Simulation summary

We ran r2SCAN+U+rVV10 on NiCu3Cl8 (space group C2/m) and found that its cell volume per atom is 20.5 Å³ per atom.
We ran r2SCAN+U on Mn2SiO6 (space group Pbcn) and found that its cell volume per atom is 8.6 Å³ per atom.
When CuAg (space group P4/mmm) is calculated with WC, the cell volume per atom is 14.2 Å³ per atom.
When AuPtCaSr (space group Amm2) is calculated with r2SCAN, the cell volume per atom is 25.9 Å³ per atom.
We ran r2SCAN+rVV10 on TaY2LiS6 (space group P2_1/c) (NM calculation) and found that its cell volume per atom is 19.9 Å³ per atom.
When Na2Se (Fm-3m) is measured, the volume is 26.31 Å³/atom (diffraction). When antifluorite Na2Se (space group Fm-3m) is calculated with r2SCAN+D3, the cell volume per atom is 25.3 Å³ per atom.
When CrPt2In (space group P4/mmm) is calculated with PBEsol, the cell volume per atom is 15.8 Å³ per atom.
We ran r2SCAN on Heusler AlFeNi2 and found that its cell volume per atom is 11.6 Å³ per atom.